According to lab measurements, UNi2Sn (Fm-3m, Z = 4, diffraction) has a unit-cell volume of 272.7 Å³. According to lab measurements, TiCr2 (Fd-3m, 24 atoms per cell) has a unit-cell volume of 329.9 Å³. According to lab measurements, C4H3F2O3 (P21/c, 48 atoms per cell, 95 K, diffraction) has a unit-cell volume of 488.8 Å³. According to lab measurements, BaB2O4 (R3c, hexagonal axes, 126 atoms per cell, 123 K, diffraction) has a unit-cell volume of 1744 Å³. In the laboratory, KAlSi2O6 (leucite, tetragonal, I41/a, 160 atoms per cell, 298 K, approximate) shows a unit-cell volume of 2315 Å³. According to lab measurements, RbMgF3 (6L hexagonal perovskite, P63/mmc, Z = 6) has a unit-cell volume of 423.6 Å³. According to lab measurements, Se (P3121, 3 atoms per cell, 298 K, crystalline) has a unit-cell volume of 81.49 Å³. In the laboratory, Mo5Si3 (I4/mcm, 32 atoms per cell, pure, not carbon-stabilised) shows a unit-cell volume of 453.5 Å³.